crystal & symmetry & case & observed & functional & result \\
\hline
orthorhombic Rb$_2$MnSe$_3$ & Cmcm, orthorhombic & - & - & r2SCAN+rVV10 & formation energy relative to the convex hull 74 meV per atom; cohesive energy 3.25 eV per atom; total density of states (TDOS) at E$_F$ 0.09 per eV per atom; bare Sommerfeld coefficient 1.32 mJ/(mol K²); density 4.23 g/cm^3 \\
scheelite-type barium tungstate (BaWO4) & - & - & linear thermal expansion coefficient = 10.95 10⁻⁶/K (single crystal, in the basal plane, 303.15 to 1423.15 K, dilatometry), heat capacity = 133.8 J/(mol K) (298 K), standard entropy = 152 J/(mol K) (tetragonal) & PET-OMAD-S (machine-learned potential) & isotropically averaged linear thermal expansion coefficient (TEC) at 300 K 12.30 10⁻⁶/K; Grüneisen constant γ at 300 K 1.121; isobaric heat capacity at 300 K 118.74 J/(mol K); 298.15 K entropy 158.10 J/(mol K) \\
tetragonal Y$_2$Cu$_2$In & P4/mbm, tetragonal & - & - & r²SCAN & formation energy relative to the convex hull 0.0 meV per atom; cohesive energy 4.12 eV per atom; total density of states (TDOS) at E$_F$ 0.80 per eV per atom; bare Sommerfeld coefficient 9.45 mJ/(mol K²); density 6.61 g/cm^3 \\
orthorhombic Ca$_2$MoO$_4$ & Cmce, orthorhombic & P = 8 GPa & - & PBEsol+DMFT & Sommerfeld coefficient γ 10.794 mJ/(mol K²) \\
rock-salt sodium bromide (NaBr) & - & - & linear thermal expansion coefficient = 42.3 10⁻⁶/K (293 K), Grüneisen parameter = 1.55 (expansion), heat capacity = 51.9 J/(mol K) (300 K), standard entropy = 86.82 J/(mol K) (B1, 298 K) & PET-OMAD-S (machine-learned potential) & isotropically averaged linear thermal expansion coefficient (TEC) at 300 K 40.68 10⁻⁶/K; Grüneisen constant γ at 300 K 1.658; isobaric heat capacity at 300 K 51.56 J/(mol K); 298.15 K entropy 86.88 J/(mol K) \\
monoclinic NbW$_2$CN$_2$ & Cm, monoclinic & - & - & PBEsol+DMFT & Sommerfeld coefficient γ 5.172 mJ/(mol K²) \\
monoclinic Ca$_2$CuRh$_3$O$_8$ & Cm, monoclinic & - & - & r²SCAN & vibrational entropy S$_{vib}$ at T = 50 K 15 J/(mol K); vibrational entropy S$_{vib}$ at T = 100 K 59 J/(mol K); vibrational entropy S$_{vib}$ at T = 200 K 162 J/(mol K); vibrational entropy S$_{vib}$ at T = 298 K 258 J/(mol K); vibrational entropy S$_{vib}$ at T = 600 K 469 J/(mol K); vibrational entropy S$_{vib}$ at T = 1000 K 640 J/(mol K) \\
Y6CoGa2 & P-62m & - & - & r²SCAN & formation energy relative to the convex hull 70 meV per atom; cohesive energy 4.23 eV per atom; total density of states (TDOS) at E$_F$ 0.86 per eV per atom; bare Sommerfeld coefficient 18.18 mJ/(mol K²); density 5.25 g/cm^3 \\
cubic CrMn$_2$Co & Fm-3m, cubic & +0.8% (110) biaxial strain & - & PBEsol+DMFT & Sommerfeld coefficient γ 97.60 mJ/(mol K²) \\
tetragonal La$_2$Pd$_3$SnGe$_4$ & P-4m2, tetragonal & - & - & r²SCAN & formation energy relative to the convex hull 50 meV per atom; cohesive energy 4.66 eV per atom; total density of states (TDOS) at E$_F$ 0.29 per eV per atom; bare Sommerfeld coefficient 6.8 mJ/(mol K²); density 8.15 g/cm^3; formation enthalpy with spin-orbit coupling -0.764 eV per atom \\
rhombohedral TaBe$_3$ & R-3m, rhombohedral & - & density = 8.345 g/cm³ (X-ray density) & r²SCAN & formation energy relative to the convex hull 0.0 meV per atom; cohesive energy 5.10 eV per atom; total density of states (TDOS) at E$_F$ 0.25 per eV per atom; bare Sommerfeld coefficient 2.36 mJ/(mol K²); density 8.32 g/cm^3; formation enthalpy with spin-orbit coupling -0.265 eV per atom \\
CaNi2F6 & P-31m & - & - & r2SCAN+U & vibrational entropy S$_{vib}$ at T = 50 K 12.6 J/(mol K); vibrational entropy S$_{vib}$ at T = 100 K 50.4 J/(mol K); vibrational entropy S$_{vib}$ at T = 200 K 135.9 J/(mol K); vibrational entropy S$_{vib}$ at T = 298 K 207.0 J/(mol K); vibrational entropy S$_{vib}$ at T = 600 K 350.1 J/(mol K); vibrational entropy S$_{vib}$ at T = 1000 K 461.7 J/(mol K) \\
orthorhombic SrAg$_4$Ge$_2$ & Cmmm, orthorhombic & - & - & r²SCAN & formation energy relative to the convex hull 35 meV per atom; cohesive energy 3.23 eV per atom; total density of states (TDOS) at E$_F$ 0.33 per eV per atom; bare Sommerfeld coefficient 5.46 mJ/(mol K²); density 7.74 g/cm^3 \\
tetragonal La$_2$NiPd$_3$Ge$_4$ & P-4m2, tetragonal & - & - & r²SCAN & formation energy relative to the convex hull 37 meV per atom; cohesive energy 4.85 eV per atom; total density of states (TDOS) at E$_F$ 0.59 per eV per atom; bare Sommerfeld coefficient 13.8 mJ/(mol K²); density 8.27 g/cm^3 \\
tetragonal HfFe$_4$Al$_8$ & I4/mmm, tetragonal & P = 10 GPa & - & PBEsol+DMFT & Sommerfeld coefficient γ 124.68 mJ/(mol K²) \\
BaBiF7 & Pa-3 & - & - & r²SCAN & C$_V$ at 50 K 51.3 J/(mol K); C$_V$ at 100 K 103.5 J/(mol K); C$_V$ at 200 K 165.6 J/(mol K); C$_V$ at 298 K 192.6 J/(mol K); C$_V$ at 600 K 215.1 J/(mol K); C$_V$ at 1000 K 221.4 J/(mol K) \\